DFT results

| Compound | Space group | Functional | Result | measured |
|---|---|---|---|---|
| C3A | I4/mmm, tetragonal | SevenNet-0+D3(BJ) (machine-learned potential) | volume 11.5 Å³/atom | Ca3Al2O6 (Pm-3m): volume = 13.43 Å³/atom (diffraction) |
| C17H17BrO3 | P-1, triclinic | r2SCAN+rVV10 | electron mass (along [110]) 2.4 m_e; electron mass (at 6° from [1−10]) 19 m_e | - |